Simulation summary

| Crystal | Space group | Case | Method | Remark | Result | experiment |
|---|---|---|---|---|---|---|
| LaOsN2 | P4/mmm, #123 | - | r2SCAN | - | phonon-limited resistivity at 300 K along the best direction 8.87 μΩ cm; ratio of the highest to the lowest resistivity by direction 5.06; phonon-limited resistivity at 77 K by Ziman's formula in r2SCAN 1.90 μΩ cm; rise of the phonon-limited resistivity with temperature at 300 K in r2SCAN 0.395 % per K; Drude lifetime of the electrons at 300 K in r2SCAN 10.2 fs; plasma energy in r2SCAN 6.30 eV | - |
| wurtzite InP | P63mc | - | PBEsol | - | transverse speed of sound in a polycrystal 2.588 km/s; elastic Debye temperature 292.6 K | InP (sphalerite, F-43m): Debye temperature = 412 K (140 K, calorimetric, from heat capacity at the stated temperature); InP (zincblende, F-43m): transverse speed of sound = 3.1 km/s (300 K) |
| BN | Fmm2, #42 | nanosheet, 2 layers thick | HSE06@PBE | - | surface electron affinity 1.11 eV | BN (cubic, F-43m): surface electron affinity = -0.3 eV |
| HfZr2Se6 | R-3, #148 | nanosheet, 4 layers thick | r2SCAN+D3(BJ) | - | cleavage energy 0.36 J/m² | - |
| Ca3Mn2O7 | Cmcm | - | LDA | doubtful: the gap is so narrow that the bands may be inverted | hole mass (harmonic mean over directions) 2.111 m_e | - |
| Li2InGa2 | R-3m, #166 | - | PBE | - | magnetic moment 0.00 μB per atom | - |
| MgThTeO6 | P312 | - | r2SCAN | - | volume 13.1 Å³ per atom | - |
| WC-type NbN | - | - | optB88-vdW | - | calculated band gap 0.00 eV | NbN (Fm-3m): band gap = 0 eV (a metal, no gap) |
| GdMn2 | Cmcm | - | r2SCAN | - | density 7.39 g/cm³; cohesive energy 3.53 eV/atom; states at Fermi level 0.98 per eV per atom | - |
| NiMnO3 | P-31c, #163 | - | r2SCAN+U | - | calculated least direct gap 2.02 eV | NiMnO3 (rhombohedral, R-3): band gap = 2.2 eV (nanostructure, UV-visible absorption) |
| zinc blende ZnS | - | biaxially strained by +1.6% in the (001) plane | PBEsol | - | calculated smallest direct gap 1.962 eV | unstrained ZnS (sphalerite, F-43m): band gap = 3.6 eV |
| Li2Ca3AgPb3 | P-6m2 | - | r2SCAN | - | density 6.15 g/cm³; energy above competing phases 10 meV/atom; cohesive energy 2.85 eV/atom; states at Fermi level 0.18 per eV per atom | - |
| BaPtSi | P213, #198 | - | r2SCAN | - | density 8.04 g/cm³; cohesive energy 5.21 eV/atom; states at Fermi level 0.21 per eV per atom | - |
| Ni3TeO6 | R3, #146 | - | r2SCAN+U | - | magnetic moment 0.00 μB per atom | - |
| ZrTaIr2Si2 (100) surface | Pmn21, #31 | 7.7 Å thick layer | r2SCAN | - | density of states within about 0.2 eV of the Fermi level 0.606 states/eV per atom | - |
| Na2SiO3 | Cc, #9 | - | r2SCAN+rVV10 | - | formation energy -2.53 eV per atom | Na2SiO3 (orthorhombic, Cmc21): formation enthalpy = -1561.5 kJ/mol (298 K) |
| LiGa2 | Imma, #74 | - | r2SCAN | - | density 4.73 g/cm³; cohesive energy 2.69 eV/atom; states at Fermi level 0.215 per eV per atom | - |
| MoNi8 | P-31m | - | PBE | - | density 9.21 g/cm³; cohesive energy 4.96 eV/atom; states at Fermi level 1.24 per eV per atom | - |
| NaAcTi2O6 | Amm2 | - | r2SCAN | - | magnetic moment 0.00 μB per atom | - |
| AgTe3 | P21212 | - | r2SCAN | - | volume 34.3 Å³ per atom | AgTe3 (R3m): volume = 28.44 Å³/atom (diffraction) |
| LuCuSi | P63mc, #186 | - | r2SCAN | - | shear modulus 65 GPa; Young's modulus 161 GPa | - |
| Mo3Se2S4 | Cmcm, #63 | - | HSE06 | - | calculated band gap 1.37 eV | - |
| PdPtGe | I-4m2, #119 | - | PET-OMat-S (machine-learned potential) | - | elastic constant C44 44.88 GPa; Poisson's ratio (Hill average) 0.385; longitudinal speed of sound in a polycrystal 4.121 km/s; transverse speed of sound in a polycrystal 1.785 km/s; elastic Debye temperature 233.4 K | - |
| PbTaF7 | P21/m, #11 | - | r2SCAN | - | density 7.12 g/cm³; energy above competing phases -83 meV/atom; cohesive energy 5.13 eV/atom | - |